{"compound": "ordered InAs0.25P0.25Sb0.5", "space_group": "#8", "system": "+2.4% shear strain between [010] and [100]", "method": "r2SCAN0", "remark": "doubtful: the step to a band edge, which was taken from another method's bands, may not hold here", "calculated smallest direct gap [eV]": 1.211}
{"compound": "CePdF6", "space_group": "P-31c", "method": "r2SCAN", "energy above hull [meV/atom]": 53, "cohesive energy [eV/atom]": 4.63, "density [g/cm³]": 4.70}
{"compound": "Sr4Pd5PtP6", "space_group": "Immm", "method": "r2SCAN", "states at the Fermi level [per eV per atom]": 0.31}
{"compound": "La2Sn2O7(100) on top of GaP(100)", "method": "r2SCAN+rVV10", "shortest distance across [Å]": 1.90}
{"compound": "TcTlH2Cl8", "space_group": "#12", "method": "r2SCAN+rVV10", "electrons per atom (filled shells, Tl 6s)": 1.6, "band centre from the valence band top (filled shells, Tl 6s) [eV]": -4.82, "electrons per atom (filled shells, Tl 6p)": 1.0, "electrons per atom (filled shells, Tc 4d)": 5.2, "band centre from the valence band top (filled shells, Tc 4d) [eV]": -3.56, "electrons per atom (filled shells, H 1s)": 0.5}
{"compound": "AlIn2Ir2NiTi3", "space_group": "#38", "method": "r2SCAN", "absorption of a small sphere in water (400 to 700 nm) [μm²/μm³]": 11, "absorption of a small sphere in water (700 to 1350 nm) [μm²/μm³]": 2.7}
{"compound": "Al2O3", "space_group": "#194", "system": "at 8 GPa", "method": "AM05", "volume [Å³/atom]": 8.9, "measured": "Al2O3 (R-3c) at ambient pressure: volume = 8.53 Å³/atom (diffraction)"}
{"compound": "K2PtCl6(111)/ZrSe2(0001) interface", "method": "r2SCAN+rVV10 with HSE06 band edges", "valence offset (film less substrate) [eV]": -1.59, "conduction offset (film less substrate) [eV]": 0.484}
{"compound": "TaGe2", "space_group": "#180", "system": "at 300 K", "method": "r2SCAN", "frequency below which heat is carried (50%) [cm-1]": 69, "frequency below which heat is carried (90%) [cm-1]": 143}
{"compound": "Hf2Zr2CN3", "space_group": "Cmmm", "method": "MACE-MPA-0 (machine-learned potential)", "shear modulus (Hill average) [GPa]": 156.6, "Young's modulus (Hill average) [GPa]": 392.3, "Poisson's ratio (Hill average)": 0.253, "longitudinal speed of sound in a polycrystal [km/s]": 6.812, "transverse speed of sound in a polycrystal [km/s]": 3.918, "elastic Debye temperature [K]": 564.6}
{"compound": "TaNbPd2", "space_group": "P4/mmm", "method": "r2SCAN", "nearest neighbours (Pd–Pd) [Å]": 2.80, "nearest neighbours (Ta–Nb) [Å]": 2.80}
{"compound": "Cu2NiMn3O8", "space_group": "R-3m", "system": "at 600 K", "method": "r2SCAN+U", "frequency below which heat is carried (50%) [cm-1]": 71, "frequency below which heat is carried (90%) [cm-1]": 218}
{"compound": "HgTi(AsO4)2", "space_group": "C2/m", "method": "r2SCAN", "mean Bader basin volume (Hg) [Å³]": 22.1, "mean Bader basin volume (Ti) [Å³]": 6.8, "mean Bader basin volume (As) [Å³]": 7.8, "mean Bader basin volume (O) [Å³]": 15.3}
{"compound": "KRbTeF6", "space_group": "#143", "method": "r2SCAN shifted to the HSE06 gap", "refractive index at 589 nm (across c)": 1.61, "refractive index at 589 nm (along c)": 1.53}
{"compound": "hexagonal La2O3", "space_group": "#164", "system": "Si-Zr pair (Si(La)–Zr(La))", "method": "HSE06", "remark": "the host may rearrange around Si_La–Zr_La(-2); shallow levels aren't counted", "lowest stable charge [e]": -2}
{"compound": "ZnCo2Si", "space_group": "#123", "system": "(102)-oriented surface", "method": "r2SCAN", "work function [eV]": 4.78}